Computed values

As measured, CsBO2 (R-3c) has a volume of 18.71 Å³/atom (diffraction). We ran r2SCAN+rVV10 on CsBO2 (R-3c) and found that its volume is 18.2 Å³/atom.
When K2TlVO4 (I-42m) is calculated with r2SCAN+rVV10, the density is 4.14 g/cm³, the energy above competing phases is 93 meV/atom and the cohesive energy is 4.64 eV/atom.
When Rb2SiI6 (Fm-3m) is calculated with r2SCAN+rVV10, the net magnetic moment is 0.00 μB/atom.
We ran r2SCAN+rVV10 on Li2BeF4 (Pnma) and found that its static dielectric constant is 3.2.
When GaScAl2N4 (R-3m) is calculated with PET-MAD-S 1.6 (machine-learned potential), the elastic constant C44 is 150.2 GPa, the Poisson's ratio (Hill average) is 0.210, the longitudinal speed of sound in a polycrystal is 9.653 km/s, the transverse speed of sound in a polycrystal is 5.849 km/s and the elastic Debye temperature is 916.8 K.
When Ti2MoRu (P4/mmm) is calculated with PBEsol, the bulk modulus is 209 GPa.
We ran LDA on Ni3GaTe2 (P63/mmc) and found that its formation energy is -0.34 eV/atom.
We ran HSE06 on TlCuO (I4/mmm) and found that its computed band gap is 1.12 eV.
We ran r2SCAN on Li5BiO5 (P-1) and found that its density is 4.66 g/cm³ and its cohesive energy is 3.99 eV/atom.
We ran PBE on W7Rh2Sn (P4/mmm) and found that its net magnetic moment is 0.00 μB/atom.
We ran HSE06 on RbCaRhH6 (F-43m) and found that its computed least direct gap is 4.19 eV.
We ran PBEsol on ThCr2Si2-type LaPd2As2 and found that its volume is 19.0 Å³/atom.
When Ti4Ta7C7F2 (P3m1) is calculated with r2SCAN+rVV10, the depth of a free layer's highest filled level below the vacuum's is 4.34 eV, the step in the vacuum level across a free layer is 0.18 eV, the computed excess of a free layer's band gap over the crystal's is 0.00 eV, the net moment of a free layer is 0 μB per nm² and the exfoliation energy is 26.1 meV/Å².
We ran PBE on KCeHg4 (F-43m) and found that its density is 9.68 g/cm³, its energy above competing phases is 222 meV/atom, its cohesive energy is 1.10 eV/atom and its states at Fermi level is 1.49 per eV per atom.
We ran r2SCAN on MgAuIn (F-43m) and found that its net magnetic moment is 0.00 μB/atom.
We ran HSE06 with spin-orbit coupling on PbAl2S4 (Cccm) and found that its excess of the least direct gap over the band gap by HSE06 with spin-orbit coupling is 0.00 eV and its narrowing of HSE06's band gap by spin-orbit coupling is 0.60 eV.